Computed values

| crystal | observed | functional | remark | top optical phonon [cm-1] |
|---|---|---|---|---|
| tetragonal molybdenum(IV) oxide | MoO2 (monoclinic, P21/c): highest zone-centre phonon = 740 cm⁻¹ (film, Raman spectroscopy) | DFT (PBEsol) | without LO-TO splitting | 618 |